{"compound": "SrCo2Ga5", "space_group": "Immm", "method": "r2SCAN meta-GGA", "E above hull [meV atom⁻¹]": 68, "cohesive energy [eV/atom]": 3.47, "electronic density of states at the Fermi level N(EF) [per eV per atom]": 0.54, "unrenormalised electronic heat capacity coefficient [mJ/(mol K²)]": 10.24, "ρ [g/cm3]": 6.63}
{"compound": "ordered Mg2In2.5Al0.5", "space_group": "P4/mmm", "method": "r2SCAN meta-GGA", "E above hull [meV atom⁻¹]": 45, "cohesive energy [eV/atom]": 2.31, "electronic density of states at the Fermi level N(EF) [per eV per atom]": 0.38, "unrenormalised electronic heat capacity coefficient [mJ/(mol K²)]": 4.50, "ρ [g/cm3]": 5.18}
{"compound": "Li3MnZr2Se6", "space_group": "C2/m", "method": "r2SCAN meta-GGA", "E above hull [meV atom⁻¹]": 25, "cohesive energy [eV/atom]": 4.30, "electronic density of states at the Fermi level N(EF) [per eV per atom]": 0.26, "unrenormalised electronic heat capacity coefficient [mJ/(mol K²)]": 7.3, "ρ [g/cm3]": 4.95}
{"compound": "HfTaIr2", "space_group": "P4/mmm", "method": "r2SCAN meta-GGA", "E above hull [meV atom⁻¹]": 90, "cohesive energy [eV/atom]": 7.90, "electronic density of states at the Fermi level N(EF) [per eV per atom]": 0.68, "unrenormalised electronic heat capacity coefficient [mJ/(mol K²)]": 6.36, "ρ [g/cm3]": 18.68, "formation energy with SOC [eV/atom]": -0.768}
{"compound": "Pd6Pt2Ge", "space_group": "P-1", "method": "r2SCAN meta-GGA", "E above hull [meV atom⁻¹]": 69, "cohesive energy [eV/atom]": 4.58, "electronic density of states at the Fermi level N(EF) [per eV per atom]": 1.14, "unrenormalised electronic heat capacity coefficient [mJ/(mol K²)]": 24.12, "ρ [g/cm3]": 13.6, "formation energy with SOC [eV/atom]": -0.147}
{"compound": "BaFeF6", "space_group": "R-3m", "method": "r2SCAN+U", "E above hull [meV atom⁻¹]": 15, "electronic density of states at the Fermi level N(EF) [per eV per atom]": 0.52, "unrenormalised electronic heat capacity coefficient [mJ/(mol K²)]": 9.76, "ρ [g/cm3]": 4.57}
{"compound": "Ni2Te3O8", "space_group": "C2/c", "method": "r2SCAN+U", "phonon contribution to the entropy (T = 50 K) [J/(mol K)]": 22, "phonon contribution to the entropy (T = 100 K) [J/(mol K)]": 74, "phonon contribution to the entropy (T = 200 K) [J/(mol K)]": 183, "phonon contribution to the entropy (T = 298 K) [J/(mol K)]": 276, "phonon contribution to the entropy (T = 600 K) [J/(mol K)]": 472, "phonon contribution to the entropy (T = 1000 K) [J/(mol K)]": 629, "experimental value": "standard entropy 293.3 J/(mol K) (powder, 298.15 K, relaxation calorimetry)"}
{"compound": "CeBi2O4Te", "space_group": "P4/mmm", "method": "r2SCAN+U", "E above hull [meV atom⁻¹]": 19, "electronic density of states at the Fermi level N(EF) [per eV per atom]": 0.32, "unrenormalised electronic heat capacity coefficient [mJ/(mol K²)]": 6.08, "ρ [g/cm3]": 8.72}
{"compound": "Pd6NiBi", "space_group": "P4/mmm", "system": "-1% axial strain in the [001] direction", "method": "PBEsol+DMFT", "Sommerfeld coefficient [mJ/(mol K²)]": 26.976}
{"compound": "RhAu5", "space_group": "Amm2", "method": "r2SCAN meta-GGA", "E above hull [meV atom⁻¹]": 95, "cohesive energy [eV/atom]": 3.66, "electronic density of states at the Fermi level N(EF) [per eV per atom]": 0.46, "unrenormalised electronic heat capacity coefficient [mJ/(mol K²)]": 6.48, "ρ [g/cm3]": 17.76, "formation energy with SOC [eV/atom]": 0.084}
{"compound": "InSiTe3", "space_group": "P-31m", "method": "r2SCAN+rVV10", "isochoric molar heat capacity at 50 K [J/(mol K)]": 59.0, "isochoric molar heat capacity at 100 K [J/(mol K)]": 90.0, "isochoric molar heat capacity at 200 K [J/(mol K)]": 110.5, "isochoric molar heat capacity at 298 K [J/(mol K)]": 117.5, "isochoric molar heat capacity at 600 K [J/(mol K)]": 122.5, "isochoric molar heat capacity at 1000 K [J/(mol K)]": 124.0}
{"compound": "V2IrPt8", "space_group": "C2/m", "method": "r2SCAN meta-GGA", "E above hull [meV atom⁻¹]": 85, "cohesive energy [eV/atom]": 5.96, "electronic density of states at the Fermi level N(EF) [per eV per atom]": 0.93, "unrenormalised electronic heat capacity coefficient [mJ/(mol K²)]": 24.2, "ρ [g/cm3]": 18.92, "formation energy with SOC [eV/atom]": -0.322}
{"compound": "HfTaGa6", "space_group": "P4/mmm", "method": "r2SCAN meta-GGA", "E above hull [meV atom⁻¹]": 0.0, "cohesive energy [eV/atom]": 4.23, "electronic density of states at the Fermi level N(EF) [per eV per atom]": 0.15, "unrenormalised electronic heat capacity coefficient [mJ/(mol K²)]": 2.88, "ρ [g/cm3]": 10.01, "formation energy with SOC [eV/atom]": -0.313}
{"compound": "BaPt2GeSi", "space_group": "P4/nmm", "method": "r2SCAN meta-GGA", "E above hull [meV atom⁻¹]": 102, "cohesive energy [eV/atom]": 5.23, "electronic density of states at the Fermi level N(EF) [per eV per atom]": 0.48, "unrenormalised electronic heat capacity coefficient [mJ/(mol K²)]": 5.60, "ρ [g/cm3]": 10.35, "formation energy with SOC [eV/atom]": -0.820}
{"compound": "Co3PtNi2", "space_group": "P2/m", "system": "+0.75% axial strain in the [010] direction", "method": "PBEsol+DMFT", "Sommerfeld coefficient [mJ/(mol K²)]": 111.78}
{"compound": "Hf2AlGe", "space_group": "P21/m", "method": "r2SCAN meta-GGA", "E above hull [meV atom⁻¹]": 53, "cohesive energy [eV/atom]": 5.66, "electronic density of states at the Fermi level N(EF) [per eV per atom]": 0.44, "unrenormalised electronic heat capacity coefficient [mJ/(mol K²)]": 4.12, "ρ [g/cm3]": 10.26, "formation energy with SOC [eV/atom]": -0.614}
{"compound": "PdCu5Si2", "space_group": "Immm", "method": "r2SCAN meta-GGA", "E above hull [meV atom⁻¹]": 79, "cohesive energy [eV/atom]": 4.23, "electronic density of states at the Fermi level N(EF) [per eV per atom]": 0.29, "unrenormalised electronic heat capacity coefficient [mJ/(mol K²)]": 5.52, "ρ [g/cm3]": 8.14}
{"compound": "CsPd2F6", "space_group": "Fd-3m", "method": "r2SCAN meta-GGA", "E above hull [meV atom⁻¹]": 30, "cohesive energy [eV/atom]": 3.43, "electronic density of states at the Fermi level N(EF) [per eV per atom]": 0.17, "unrenormalised electronic heat capacity coefficient [mJ/(mol K²)]": 3.69, "ρ [g/cm3]": 4.87}
{"compound": "Pd3Ag5", "space_group": "Cmmm", "method": "r2SCAN meta-GGA", "E above hull [meV atom⁻¹]": 4, "cohesive energy [eV/atom]": 3.40, "electronic density of states at the Fermi level N(EF) [per eV per atom]": 0.28, "unrenormalised electronic heat capacity coefficient [mJ/(mol K²)]": 5.28, "ρ [g/cm3]": 10.94}
{"compound": "ordered W0.25Mo0.75Re", "space_group": "Pmm2", "method": "r2SCAN, harmonic", "edge wavenumber ratio ν_high/ν_low for the first gap in the r2SCAN lattice vibration spectrum (1 in the absence of a gap)": 1, "ZPVE (r²SCAN) [meV atom⁻¹]": 27.5, "lattice vibrational entropy (r2SCAN, T = 298 K) [J/(mol K)]": 71.8}
{"compound": "Nb3AsSe3", "space_group": "P6_3/m", "method": "r2SCAN meta-GGA", "E above hull [meV atom⁻¹]": 3, "cohesive energy [eV/atom]": 5.21, "electronic density of states at the Fermi level N(EF) [per eV per atom]": 0.53, "unrenormalised electronic heat capacity coefficient [mJ/(mol K²)]": 8.68, "ρ [g/cm3]": 6.44}
{"compound": "Sn7C", "space_group": "P-43m", "method": "GGA-PBEsol", "heat capacity at 300 K under constant pressure [J/(mol K)]": 189.60, "entropy at 298.15 K [J/(mol K)]": 332.32}
{"compound": "ScNb2Mn3", "space_group": "P4/mmm", "method": "r2SCAN meta-GGA", "E above hull [meV atom⁻¹]": 124, "cohesive energy [eV/atom]": 4.38, "electronic density of states at the Fermi level N(EF) [per eV per atom]": 0.73, "unrenormalised electronic heat capacity coefficient [mJ/(mol K²)]": 10.26, "ρ [g/cm3]": 6.36}
{"compound": "Mn3VSe8", "space_group": "R-3m", "method": "r2SCAN+rVV10", "E above hull [meV atom⁻¹]": 14, "cohesive energy [eV/atom]": 3.79, "electronic density of states at the Fermi level N(EF) [per eV per atom]": 0.29, "unrenormalised electronic heat capacity coefficient [mJ/(mol K²)]": 8.0, "ρ [g/cm3]": 5.47}
{"compound": "EuPtSi", "space_group": "P2_13", "method": "r2SCAN meta-GGA", "isochoric molar heat capacity at 50 K [J/(mol K)]": 32.1, "isochoric molar heat capacity at 100 K [J/(mol K)]": 49.8, "isochoric molar heat capacity at 200 K [J/(mol K)]": 63.9, "isochoric molar heat capacity at 298 K [J/(mol K)]": 69.3, "isochoric molar heat capacity at 600 K [J/(mol K)]": 73.2, "isochoric molar heat capacity at 1000 K [J/(mol K)]": 74.4}
{"compound": "VCoRuZn", "space_group": "F-43m", "method": "r2SCAN meta-GGA", "E above hull [meV atom⁻¹]": 38, "cohesive energy [eV/atom]": 4.50, "electronic density of states at the Fermi level N(EF) [per eV per atom]": 0.17, "unrenormalised electronic heat capacity coefficient [mJ/(mol K²)]": 1.60, "ρ [g/cm3]": 9.25}
{"compound": "SrBiO3", "space_group": "R-3c", "method": "r2SCAN meta-GGA", "E above hull [meV atom⁻¹]": 48, "cohesive energy [eV/atom]": 4.47, "electronic density of states at the Fermi level N(EF) [per eV per atom]": 0.18, "unrenormalised electronic heat capacity coefficient [mJ/(mol K²)]": 2.15, "ρ [g/cm3]": 7.32, "formation energy with SOC [eV/atom]": -1.849}
{"compound": "Ra2EuB6O12", "space_group": "R-3", "method": "r2SCAN meta-GGA", "E above hull [meV atom⁻¹]": 0.0, "cohesive energy [eV/atom]": 6.50, "electronic density of states at the Fermi level N(EF) [per eV per atom]": 0.05, "unrenormalised electronic heat capacity coefficient [mJ/(mol K²)]": 2.3, "ρ [g/cm3]": 4.98, "formation energy with SOC [eV/atom]": -2.865}
{"compound": "Cu2CoS3", "space_group": "Pmmn", "system": "uniaxially strained by +1% along [001], zero transverse strain", "method": "PBEsol+DMFT", "Sommerfeld coefficient [mJ/(mol K²)]": 7.296}
{"compound": "niobium monoxide (NbO)", "space_group": "Pm-3m", "method": "PBEsol+DMFT", "Sommerfeld coefficient [mJ/(mol K²)]": 2.512, "experimental value": "Sommerfeld coefficient 2.48 mJ/(mol K²) (ordered defect NaCl)"}
{"compound": "Sc8Ga2Al", "space_group": "Immm", "method": "r2SCAN meta-GGA", "E above hull [meV atom⁻¹]": 75, "cohesive energy [eV/atom]": 4.10, "electronic density of states at the Fermi level N(EF) [per eV per atom]": 0.59, "unrenormalised electronic heat capacity coefficient [mJ/(mol K²)]": 15.2, "ρ [g/cm3]": 3.67}
{"compound": "Hf3Zn5", "space_group": "Cmcm", "method": "r2SCAN meta-GGA", "E above hull [meV atom⁻¹]": 37, "cohesive energy [eV/atom]": 3.55, "electronic density of states at the Fermi level N(EF) [per eV per atom]": 0.51, "unrenormalised electronic heat capacity coefficient [mJ/(mol K²)]": 9.60, "ρ [g/cm3]": 10.64, "formation energy with SOC [eV/atom]": -0.239}